DFT results

| Crystal | Symmetry | System | Theory | Result | measured |
|---|---|---|---|---|---|
| C12H8Cl4N2 | C2/c | - | r2SCAN+rVV10 | average volume of carbon atoms by Bader partitioning 9.5 Å³; average volume of hydrogen atoms by Bader partitioning 4.7 Å³; average volume of nitrogen atoms by Bader partitioning 16.0 Å³; average volume of chlorine atoms by Bader partitioning 28.0 Å³ | - |
| GeBr2(10-14) surface | R-3m | - | r2SCAN+D4 | surface ionization energy 6.24 eV | - |
| K3TcN3 | P21/c | - | hybrid DFT (HSE06) | computed smallest valence-to-conduction band separation at the same k-point 2.43 eV | - |
| Bi2ZnB2O7 | Pba2 | - | DFT (r2SCAN) | Bi 6s electron count per atom (filled states) 1.8; occupied Bi 6s band centre relative to the VBM -8.06 eV; Bi 6p electron count per atom (filled states) 1.3; occupied Bi 6p band centre relative to the VBM -3.65 eV; Zn 3d electron count per atom (filled states) 9.9; occupied Zn 3d band centre relative to the VBM -4.27 eV | - |
| C6H6F4N4O8 | P21/c | - | r2SCAN+rVV10 shifted to the HSE06 gap | n(0) 1.59; electronic part of the relative permittivity (εel) 2.53; refractive index at 589 nm 1.61; long-wavelength birefringence 0.182; Δn at 589 nm 0.193; Abbe number 46 | - |
| SnO | Pmn21 | - | r2SCAN+rVV10 | volume 19.0 Å3/atom | SnO (P4/nmm): volume 18.13 Å³/atom (296 K, diffraction) |
| WO3 | P-421m | (100) surface, ending in half a plane of O over half a plane of O and W, from the bulk band edges | DFT (r2SCAN) | CBM depth below vacuum 6.22 eV | WO3 (P21/c): surface electron affinity 6.4 eV |
| Sr2ScZn3Sn4 | P-4m2 | - | DFT (r2SCAN) | mean interband ε″ (800–2500 nm) 17 | - |
| VCrMn2 | P4/mmm | - | DFT (r2SCAN) | V-site Vzz -1.67 ×10²¹ V/m²; V quadrupolar asymmetry parameter ηQ 0.00; magnitude of e²qQ/h at the V site 2.11 MHz; maximum vanadium nuclear quadrupole resonance (NQR) frequency 0.451 MHz; Cr-site Vzz 1.81 ×10²¹ V/m²; Cr quadrupolar asymmetry parameter ηQ 0.00 | - |
| CdAs2 | I4122 | -1.5% biaxial strain in the (110) plane | PET-OMat-S (machine-learned potential) | total energy per atom referenced to zero strain 2.985 meV per atom; half-trace of the in-plane stress tensor (compression negative) -1.229 GPa | - |
| Ag2ScAlTe4 | I-4 | - | r2SCAN+rVV10 | stiffness matrix element C16 -0.1 GPa | - |
| EuTc(PO4)2 | C2/m | - | DFT (r2SCAN) | density of states at the Fermi level 0.28 per eV per atom | - |
| Pd12Cu3Ag | P4/mmm | - | DFT (r2SCAN) | Ag-site Vzz 0.43 ×10²¹ V/m²; Ag quadrupolar asymmetry parameter ηQ 0.00 | - |
| 2H-LiNbS2 | - | at 300 K | DFT (r2SCAN) | median velocity of phonons carrying heat along the worst-conducting direction 1.7 km/s; κ-weighted median phonon lifetime for transport along the least conductive direction 9.0 ps | - |
| BiTiO3 | Pnma | - | r2SCAN+U+rVV10 | net magnetization 0.00 μB per atom | - |
| K2NiF4-type Ca2SiO4 | I4/mmm | +3% biaxial strain in the (100) plane, other dimensions held | HSE06+BSE | index of refraction n at a wavelength of 589 nm accounting for electron-hole attraction 1.969 | unstrained Ca2SiO4 (β (larnite), P21/c): refractive index 1.715 (at 589 nm) |